{"compound": "MgScIrSn", "space_group": "F-43m", "method": "DFT-PBEsol", "calculated lowest direct band-gap energy E_dir [eV]": 0.896}
{"compound": "ordered Cs0.5Rb0.5LaO2", "space_group": "P-6m2", "system": "-2% uniaxial strain along [1-100]", "method": "DD-RSH-CAM", "calculated lowest direct band-gap energy E_dir [eV]": 5.633, "median photon energy of the optical transitions [eV]": 11.56}
{"compound": "ordered RbHgTe0.5Se0.5", "space_group": "C2/m", "method": "DSH+SOC", "calculated lowest direct band-gap energy E_dir [eV]": 3.144}
{"compound": "PSF3", "space_group": "Pmn21", "system": "at 6 GPa", "method": "r2SCAN+D3(BJ)", "calculated lowest direct band-gap energy E_dir [eV]": 5.390}
{"compound": "C4H4N8O2", "space_group": "P2_1/c", "system": "+2.4% uniaxial strain along [001]", "method": "HISS", "calculated lowest direct band-gap energy E_dir [eV]": 4.163, "hole effective mass (harmonic mean over directions) [m0]": 3.940}
{"compound": "Ag2CdSnS3Se", "space_group": "Cm", "method": "DFT (r2SCAN)", "calculated lowest direct band-gap energy E_dir [eV]": 0.506}
{"compound": "InTaO4", "space_group": "Cmmm", "system": "+4.5% biaxial strain in the (001) plane, other dimensions held", "method": "hybrid DFT (HSE06)", "calculated lowest direct band-gap energy E_dir [eV]": 3.762, "strain-induced change in total energy [meV atom⁻¹]": 55.89, "average in-plane stress (tensile positive) [GPa]": 14.75}
{"compound": "Al3Sc2In2N7", "space_group": "I4/mmm", "system": "-0.75% biaxial strain in the (001) plane", "method": "hybrid DFT (HSE06)", "calculated lowest direct band-gap energy E_dir [eV]": 1.887}
{"compound": "SrAgSCl", "space_group": "P4/nmm", "system": "+2.4% uniaxial strain along [001]", "method": "hybrid DFT (HSE06)", "calculated lowest direct band-gap energy E_dir [eV]": 2.110}
{"compound": "Zn3Hg2Te5", "space_group": "R3m", "method": "r2SCAN+SOC", "calculated lowest direct band-gap energy E_dir [eV]": 0.271}
{"compound": "Bi4O7", "space_group": "P-1", "system": "-1% biaxial strain in the (001) plane", "experiment": "unstrained Bi4O7 (P-1): band gap 1.89 eV (optical gap quoted from earlier work)", "method": "BLYP", "calculated lowest direct band-gap energy E_dir [eV]": 1.371}
{"compound": "rock-salt ZnO", "space_group": "Fm-3m", "system": "+0.75% uniaxial strain along [001]", "experiment": "unstrained ZnO (P63mc): band gap 3.2 eV (bulk)", "method": "hybrid DFT (HSE06)", "calculated lowest direct band-gap energy E_dir [eV]": 3.862, "strain-induced change in total energy [meV atom⁻¹]": 0.215, "σ (uniaxial, tension positive) [GPa]": 1.019}
{"compound": "zinc-blende BP", "space_group": "F-43m", "experiment": "BP (F-43m): smallest direct gap 4.25 eV (film, photo- and electroreflectance)", "method": "GFN1-xTB (tight binding)", "calculated lowest direct band-gap energy E_dir [eV]": 3.184}
{"compound": "Y2SiO5", "space_group": "Pnma", "experiment": "Y2SiO5 (C2/c): optical gap 6.69 eV (8 K)", "method": "mBJ", "calculated lowest direct band-gap energy E_dir [eV]": 6.116}
{"compound": "Mg2Nb2O7", "space_group": "C2/m", "system": "(1 1 0) slab, 5.2 Å film", "method": "DFT (LDA)", "calculated lowest direct band-gap energy E_dir [eV]": 3.415}
{"compound": "Li2GeSe3", "space_group": "Imm2", "method": "hybrid DFT (HSE06)", "calculated lowest direct band-gap energy E_dir [eV]": 1.618}